Reported measurements

| composition | ordered moment [μB], experimental |
|---|---|
| HoFe9Mo3 (I4/mmm, for Fe, 6 K) | 0.8 |